Computed values

calcium sulfide (CaS) (P6₃/mmc) by DFT-r2SCAN => bulk over shear modulus 1.51, longitudinal sound speed 6.67 km/s, transverse sound speed 3.95 km/s, mean sound speed 4.38 km/s, Debye temperature 456 K, minimum lattice thermal conductivity 0.99 W/(m K)
C9H6CoN8O2 (C2) by r2SCAN+rVV10 => bulk over shear modulus 2.48, longitudinal sound speed 4.86 km/s, transverse sound speed 2.49 km/s, mean sound speed 2.79 km/s, Debye temperature 380 K, minimum lattice thermal conductivity 1.1 W/(m K)
β′-gadolinium molybdate by DFT-r2SCAN => bulk over shear modulus 1.49, longitudinal sound speed 4.25 km/s, transverse sound speed 2.53 km/s, mean sound speed 2.80 km/s, Debye temperature 323 K, minimum lattice thermal conductivity 0.78 W/(m K)
SrCuSbTe₃ (P2₁/m) by r2SCAN+rVV10 => bulk over shear modulus 1.84, longitudinal sound speed 3.33 km/s, transverse sound speed 1.87 km/s, mean sound speed 2.08 km/s, Debye temperature 198 K, minimum lattice thermal conductivity 0.40 W/(m K)
AlV₂Te₄ (Fd3̄m) by r2SCAN+rVV10 (remark: metallic, and in good metals electrons carry most of the heat) => bulk over shear modulus 2.45, longitudinal sound speed 4.14 km/s, transverse sound speed 2.13 km/s, mean sound speed 2.39 km/s, Debye temperature 237 K, minimum lattice thermal conductivity 0.52 W/(m K)
V₂MnRh₉ (P4/mmm) by DFT-r2SCAN (remark: metallic, and in good metals electrons carry most of the heat) => bulk over shear modulus 1.70, longitudinal sound speed 6.38 km/s, transverse sound speed 3.66 km/s, mean sound speed 4.07 km/s, Debye temperature 508 K, minimum lattice thermal conductivity 1.3 W/(m K)
Ca₂SnIrO₆ (P2₁/c) by DFT-r2SCAN => bulk over shear modulus 2.37, longitudinal sound speed 6.40 km/s, transverse sound speed 3.33 km/s, mean sound speed 3.72 km/s, Debye temperature 485 K, minimum lattice thermal conductivity 1.4 W/(m K)
CaBi2O4 (Fdd2) by DFT-r2SCAN => bulk over shear modulus 2.97, longitudinal sound speed 4.03 km/s, transverse sound speed 1.94 km/s, mean sound speed 2.18 km/s, Debye temperature 255 K, minimum lattice thermal conductivity 0.68 W/(m K)
BaSrPt8B2 (P6/mmm) by DFT-r2SCAN (remark: metallic, and in good metals electrons carry most of the heat) => bulk over shear modulus 3.35, longitudinal sound speed 3.98 km/s, transverse sound speed 1.84 km/s, mean sound speed 2.07 km/s, Debye temperature 240 K, minimum lattice thermal conductivity 0.65 W/(m K)
ZrPdPtAu (I4̄m2) by DFT-r2SCAN (remark: metallic, and in good metals electrons carry most of the heat) => bulk over shear modulus 2.54, longitudinal sound speed 4.52 km/s, transverse sound speed 2.30 km/s, mean sound speed 2.58 km/s, Debye temperature 299 K, minimum lattice thermal conductivity 0.77 W/(m K)
La₂Ir₄GaAs₃ (P4̄m2) by DFT-r2SCAN (remark: metallic, and in good metals electrons carry most of the heat) => bulk over shear modulus 2.74, longitudinal sound speed 4.50 km/s, transverse sound speed 2.23 km/s, mean sound speed 2.50 km/s, Debye temperature 281 K, minimum lattice thermal conductivity 0.71 W/(m K)
Pt₅Zn₆ (Immm) by DFT-r2SCAN (remark: metallic, and in good metals electrons carry most of the heat) => bulk over shear modulus 3.86, longitudinal sound speed 3.97 km/s, transverse sound speed 1.74 km/s, mean sound speed 1.97 km/s, Debye temperature 238 K, minimum lattice thermal conductivity 0.69 W/(m K)
TiTa6Mo2 (C2/m) by DFT-r2SCAN (remark: metallic, and in good metals electrons carry most of the heat) => bulk over shear modulus 2.83, longitudinal sound speed 4.56 km/s, transverse sound speed 2.24 km/s, mean sound speed 2.51 km/s, Debye temperature 289 K, minimum lattice thermal conductivity 0.75 W/(m K)
LiNb2O5 (Cmcm) by DFT-r2SCAN => bulk over shear modulus 2.66, longitudinal sound speed 6.65 km/s, transverse sound speed 3.33 km/s, mean sound speed 3.73 km/s, Debye temperature 479 K, minimum lattice thermal conductivity 1.4 W/(m K)
Ga2Se3 (I41md) by r2SCAN+rVV10 => bulk over shear modulus 1.64, longitudinal sound speed 3.40 km/s, transverse sound speed 1.97 km/s, mean sound speed 2.19 km/s, Debye temperature 216 K, minimum lattice thermal conductivity 0.45 W/(m K)
rhombohedral chromium(III) selenide by DFT-r2SCAN (remark: metallic, and in good metals electrons carry most of the heat) => bulk over shear modulus 1.46, longitudinal sound speed 4.64 km/s, transverse sound speed 2.77 km/s, mean sound speed 3.07 km/s, Debye temperature 334 K, minimum lattice thermal conductivity 0.76 W/(m K) [lab value: longitudinal speed of sound 4.1 km/s, transverse speed of sound 2.5 km/s (polycrystal, quoted from Zhang et al.)]